Simulation summary

Measurements on NiRhAs (P4/nmm) find a volume of 12.93 Å³/atom (diffraction). r2SCAN predicts that NiRhAs (nickel rhodium arsenide) [No. 129] has a cell volume per atom of 13 Å³/atom.